Au2 Na1 (space group Fd3̄m), element: Au by PBEsol, harmonic, at constant volume => constant-volume heat capacity at 298 K (PBEsol, harmonic approximation) 72.9 J/(mol K)
beta-PdH, temperature: 300 by self-consistent phonons (a learned potential corrected by PBEsol, on DFT's structure as the potential relaxed it when warm) => phonon entropy S_ph (300 K, SCPH, PBEsol-corrected machine-learning force field) 44.2 J/(mol K)
H4 Ni1 Y1 (space group Cmcm), element: Ni by r2SCAN, harmonic, at constant volume => constant-volume heat capacity at 298 K (r2SCAN, harmonic approximation) 71.4 J/(mol K)
β-HGaO₂ by PBEsol => wavenumber of the lowest-lying optical phonon at the Brillouin zone centre (negative if imaginary) 150.7 cm⁻¹, direction-averaged CLTE at 300 K 8.328 10⁻⁶/K, average Grüneisen parameter at 300 K 1.306, heat capacity C_p at 300 K 58.64 J/(mol K), absolute entropy at 298.15 K 49.56 J/(mol K); vs experiment: HGaO2 (Pnma): standard entropy = 51.6 J/(mol K) (298.15 K, low-temperature heat capacity calorimetry)
F6 Fe1 Li1 Mg1 (space group Cmmm) by PET-OMat, harmonic, at constant volume, on a structure that the potential relaxed and DFT didn't => lattice specific heat C_v at 298 K (harmonic phonons, ML potential) 187.2 J/(mol K)
AlB2-type VB2 (space group P6/mmm) by PET-OMAD-S (machine-learned potential) => direction-averaged CLTE at 300 K 5.245 10⁻⁶/K, average Grüneisen parameter at 300 K 1.347, heat capacity C_p at 300 K 45.54 J/(mol K), absolute entropy at 298.15 K 32.01 J/(mol K); vs experiment: linear thermal expansion coefficient = 7.6 10⁻⁶/K (300 to 1300 K), heat capacity = 48.6 J/(mol K) (hexagonal), standard entropy = 7.2 cal/(mol K) (298 K)
hcp Re (space group P6₃/mmc) by PET-OMAD-S (machine-learned potential) => absolute entropy at 298.15 K 37.78 J/(mol K); vs experiment: standard entropy = 8.887 cal/(mol K) (hexagonal close-packed, 298.16 K)
rock-salt ZnO (space group Fm-3m) by PET-OMAD-S (machine-learned potential) => direction-averaged CLTE at 300 K 17.94 10⁻⁶/K, average Grüneisen parameter at 300 K 2.581, heat capacity C_p at 300 K 45.04 J/(mol K), absolute entropy at 298.15 K 48.50 J/(mol K); vs experiment: ZnO (Fm-3m): linear thermal expansion coefficient = 15.9 10⁻⁶/K (nanostructure, 298 K, X-ray powder diffraction); ZnO (P63mc): Grüneisen parameter = 0.81, standard entropy = 43.64 J/(mol K) (single crystal, 298.15 K, calorimetry); ZnO (zincite, P63mc): heat capacity = 40.25 J/(mol K) (298 K)
F3 O1 Pa1 (space group Cc) by r2SCAN+rVV10, harmonic => zero-point energy (ZPE) calculated with r2SCAN 49.5 meV/atom, r2SCAN phonon entropy S_ph(298 K) 122.0 J/(mol K), constant-volume heat capacity at 298 K (r2SCAN, harmonic approximation) 106.5 J/(mol K)
Cd1 Mg1 S2 (space group P3m1) by PBEsol => absolute entropy at 298.15 K 125.28 J/(mol K)
BeO (space group P42/mnm) by PBEsol, quasi-harmonic to first order, at constant pressure => isobaric heat capacity C_p at 300 K (PBEsol) 26.8 J/(mol K); vs experiment: BeO (alpha, P63mc): heat capacity = 25.8 J/(mol K) (300 K)
Ge7 In1 (space group P4̄3m), element: In by PBEsol, harmonic, at constant volume => constant-volume heat capacity at 298 K (PBEsol, harmonic approximation) 188.0 J/(mol K)
cubic BAs (space group F-43m), at 6 GPa by PBEsol => direction-averaged CLTE at 300 K 3.148 10⁻⁶/K, average Grüneisen parameter at 300 K 0.740, heat capacity C_p at 300 K 33.42 J/(mol K), absolute entropy at 298.15 K 30.64 J/(mol K); vs experiment: BAs (F-43m) at ambient pressure: Grüneisen parameter = 0.84 (300 K, from expansion and specific heat), heat capacity = 34.98 J/(mol K) (300 K, handbook value), standard entropy = 31.5 J/(mol K) (298 K); BAs (cubic, F-43m) at ambient pressure: linear thermal expansion coefficient = 3.85 10⁻⁶/K (X-ray diffraction)
Au1 In2 (space group Fm3̄m), under 1 GPa by PBEsol => wavenumber of the lowest-lying optical phonon at the Brillouin zone centre (negative if imaginary) 121.9 cm⁻¹, direction-averaged CLTE at 300 K 15.51 10⁻⁶/K, average Grüneisen parameter at 300 K 2.005, heat capacity C_p at 300 K 75.99 J/(mol K), absolute entropy at 298.15 K 137.88 J/(mol K)
TlAgCdSe2 (space group I-4m2) by PBEsol, harmonic, at constant volume => constant-volume heat capacity at 298 K (PBEsol, harmonic approximation) 122.5 J/(mol K)
Te1 Y1 (space group P6̄m2) by PBEsol => wavenumber of the lowest-lying optical phonon at the Brillouin zone centre (negative if imaginary) 161.1 cm⁻¹, direction-averaged CLTE at 300 K 11.04 10⁻⁶/K, α_⊥c(300 K) 11.20 10⁻⁶/K, linear thermal expansion coefficient parallel to the c axis at 300 K 10.73 10⁻⁶/K, average Grüneisen parameter at 300 K 1.465, heat capacity C_p at 300 K 50.72 J/(mol K)
Os1 Te2 (space group Pa3̄) by PET-OMAD-S (machine-learned potential) => wavenumber of the lowest-lying optical phonon at the Brillouin zone centre (negative if imaginary) 92.05 cm⁻¹, direction-averaged CLTE at 300 K 6.206 10⁻⁶/K, average Grüneisen parameter at 300 K 1.376, heat capacity C_p at 300 K 71.85 J/(mol K), absolute entropy at 298.15 K 102.87 J/(mol K)
fcc Al by PET-OMAD-S (machine-learned potential) => direction-averaged CLTE at 300 K 17.54 10⁻⁶/K, average Grüneisen parameter at 300 K 1.837, heat capacity C_p at 300 K 23.43 J/(mol K), absolute entropy at 298.15 K 26.52 J/(mol K); vs experiment: linear thermal expansion coefficient = 23.9 10⁻⁶/K (298 to 373 K), Grüneisen parameter = 2.17 (298 K, from thermal expansion data), heat capacity = 24.3 J/(mol K) (fcc, 298 K), standard entropy = 28.31 J/(mol K) (fcc (A1), 298 K)
beta-CoAl, under 12 GPa by PBE => direction-averaged CLTE at 300 K 7.432 10⁻⁶/K, average Grüneisen parameter at 300 K 1.588, heat capacity C_p at 300 K 42.92 J/(mol K), absolute entropy at 298.15 K 39.68 J/(mol K); vs experiment: CoAl (cubic, Pm-3m) at ambient pressure: standard entropy = 54.4 J/(mol K) (298 K)
Rh2 Te3 (space group R3̄c) by PBEsol, quasi-harmonic to first order, at constant pressure => isobaric heat capacity C_p at 300 K (PBEsol) 122.0 J/(mol K)
rock-salt ZrN (space group Fm3̄m), under 2.5 GPa by PBEsol => direction-averaged CLTE at 300 K 5.872 10⁻⁶/K, average Grüneisen parameter at 300 K 1.768, heat capacity C_p at 300 K 39.80 J/(mol K), absolute entropy at 298.15 K 37.30 J/(mol K); vs experiment: ZrN (Fm-3m) at ambient pressure: standard entropy = 9.29 cal/(mol K) (298 K, S298 - S0, without zero-point entropy); ZrN (cubic, Fm-3m) at ambient pressure: linear thermal expansion coefficient = 7.2 10⁻⁶/K (293 to 1273 K), heat capacity = 42 J/(mol K)
N1 Pd1 Zr2 (space group Cmcm) by PET-MAD, harmonic (on a structure that the potential relaxed and DFT didn't) => ω_upper/ω_lower of the lowest phonon gap (MLIP, 1 if none) 1.77, zero-point energy from a machine-learned potential 42.7 meV/atom, vibrational entropy at 298 K by a learned potential 116.8 J/(mol K), lattice specific heat C_v at 298 K (harmonic phonons, ML potential) 88.0 J/(mol K)
Ag1 Al1 Li2 (space group F4̄3m) by PBEsol => wavenumber of the lowest-lying optical phonon at the Brillouin zone centre (negative if imaginary) 183.0 cm⁻¹, direction-averaged CLTE at 300 K 21.41 10⁻⁶/K, average Grüneisen parameter at 300 K 1.475, heat capacity C_p at 300 K 90.92 J/(mol K), absolute entropy at 298.15 K 107.72 J/(mol K)
Mg3 O12 Te1 W2 (space group P2/c), element: Te by r2SCAN, harmonic => high-to-low edge ratio of the lowest-lying vibrational band gap at the r2SCAN level (1 if no gap opens) 1.02, zero-point energy (ZPE) calculated with r2SCAN 77.1 meV/atom, r2SCAN phonon entropy S_ph(298 K) 292 J/(mol K), average vibrational frequency of Te (r2SCAN) 258 cm⁻¹, mean force constant of Te (r2SCAN) 755 N/m, 1D u_rms(Te) at 0 K (r2SCAN) 0.0278 Å